Simulation summary

| crystal | space group | case | functional | remark | result | measured |
|---|---|---|---|---|---|---|
| YNiSi3 | Cmmm | - | r²SCAN | - | shear modulus μ 93.5 GPa; modulus of elasticity 226 GPa | - |
| copper(I) dicyanamide | #63 | silver replacing copper (Ag_Cu), in equilibrium with the host's decomposition products | r2SCAN+rVV10 with HSE06 band edges | - | defect formation enthalpy with the Fermi energy at midgap 0.50 eV | - |
| CaRh2GeP | #107 | - | PBEsol | - | lowest optical-branch frequency at the BZ center (negative for an imaginary mode) 141.4 cm-1; phonon resistivity ρph perpendicular to c at T = 300 K 28.65 uOhm cm; 300 K lattice-scattering resistivity along c 19.71 uOhm cm; total EPC strength λ 0.309; conduction-electron mean free path at 300 K 6.998 nm | - |
| Cr2Mn3Al | P4/mmm | - | WC | doubtful: it includes the strain energy of another functional's geometry | enthalpy of formation -0.14 eV/atom | - |
| TiTa2C2 | #166 | - | r²SCAN | - | shear modulus μ 174 GPa; modulus of elasticity 427 GPa | - |
| Hg3USe2Cl6 | #12 | - | r2SCAN+rVV10 | - | density of states effective mass for electrons 1.0 m₀; conduction-band effective DOS at 300 K 2.5e+19 cm⁻³; splitting between the lowest CB and the next like-spin CB 0.29 eV; spin splitting between the conduction band edges 0.00 eV; hole effective mass mp* 38 m₀; hole density-of-states effective mass 9.2 m₀ | - |
| Co3Ni | #12 | - | LDA | - | computed band gap 0.00 eV | - |
| Bi12SnO20 | I23 | O vacancy, site 8c at 0.19 0.19 0.19, in the growth that favours it most | r2SCAN with HSE06 band edges | further charges may be stable | defect formation enthalpy with the Fermi energy at midgap 0.36 eV | - |
| cubic ThRh3 (111) with an orthorhombic Cu3Al (100) overlayer | - | - | r2SCAN+rVV10 | - | work of interfacial separation 3.52 J/m^2; shortest interatomic distance across the interface 2.38 angstrom; work function of the film minus that of the substrate 1.00 eV | - |
| TlCaCeBr6 | #163 | - | r2SCAN+U | - | EFG Vzz (Tl) 0.188 ×10²¹ V/m²; electric field gradient asymmetry η at the thallium nucleus 0.00; EFG Vzz (Ca) 0.098 ×10²¹ V/m²; electric field gradient asymmetry η at the calcium nucleus 0.00; Ca quadrupolar coupling magnitude 0.096 MHz; highest zero-field quadrupole resonance frequency of the Ca nuclei 0.021 MHz | - |
| Sr0.5Pb0.5SnO3/CaZrO3, (001) orientation, at the in-plane lattice constant of Sr0.5Pb0.5SnO3 | - | - | a dielectric-dependent hybrid with spin–orbit coupling | this method failed a lab check: barrier for electrons | conduction band offset of the second layer with respect to the first layer 1.915 eV | - |
| yttrium hexaboride | #221 | - | r2SCAN+D4 | - | bulk modulus 182 GPa | bulk modulus = 165.9 GPa (cubic CaB6-type, 300 K, synchrotron X-ray diffraction in diamond anvil cell) |
| GdCuO3 | #167 | - | r2SCAN+U | - | enthalpy of formation -2.20 eV/atom | - |
| Zn4OS3 | #215 | conduction electrons | HSE06 with spin–orbit coupling | - | maximum S²σ/τ at 300 K 1.9 ×10¹⁰ W/(m K² s); maximum S²σ/τ at 600 K 5.2 ×10¹⁰ W/(m K² s); maximum S²σ/τ at 900 K 9.9 ×10¹⁰ W/(m K² s) | - |
| cubic C (110) with a tetragonal MgF2 (100) overlayer | - | - | r2SCAN+rVV10 | - | work of interfacial separation 0.234 J/m^2; shortest interatomic distance across the interface 2.80 angstrom | - |
| KDy(CO3)2 | #15 | - | r²SCAN | without LO-TO splitting | highest phonon wavenumber at q = 0 (without LO–TO splitting) 1533 cm-1 | - |
| BeHg3TeSe3 | #8 | - | PET-OMat-S+D3(BJ) (machine-learned potential) | - | atomic volume 27.2 A^3/atom | - |
| Ba3Sc4O9 | #166 | p-type conduction | r2SCAN with spin–orbit coupling | - | peak τ-scaled power factor σS²/τ at 300 K under the constraint abs(S) ≥ 100 μV K⁻¹ 4.8 ×10¹⁰ W/(m K² s) | - |
| Sr5O4 | #87 | - | r2SCAN shifted to the HSE06 gap | - | computed absorption onset relative to the band gap 0.90 eV; direct absorption onset at α = 10 μm⁻¹ 1.54 eV; η_max of an ideal 0.5 μm thick solar cell (direct transitions only) 7.7 % | - |
| Ti7CrAl4N4 | #186 | - | r²SCAN | - | shear modulus μ 130 GPa; modulus of elasticity 308 GPa | - |
| LiMgBN2 | #119 | - | r²SCAN | - | mass density 1.85 g/cm^3; energy relative to the most stable decomposition products -22 meV atom⁻¹; cohesion energy 4.89 eV/atom | LiMgBN2 (tetragonal): density = 1.81 g/cm³ (X-ray density) |
| K3Sm3HfS8 | #166 | - | HSE06 | 4f levels left out | computed band gap 2.79 eV | - |
| LaInTeO6 | #163 | conduction electrons | r2SCAN with spin–orbit coupling | - | Seebeck coefficient α for a doping density of 1e+18/cm³ at 900 K -552 μV K⁻¹; Seebeck coefficient α for a doping density of 1e+19/cm³ at 900 K -355 μV K⁻¹; Seebeck coefficient α for a doping density of 1e+20/cm³ at 900 K -172 μV K⁻¹; Seebeck coefficient α for a doping density of 1e+21/cm³ at 900 K -40 μV K⁻¹ | - |
| In5Bi3 | #140 | - | r2SCAN+rVV10 | - | shear modulus μ 7 GPa; modulus of elasticity 20 GPa | - |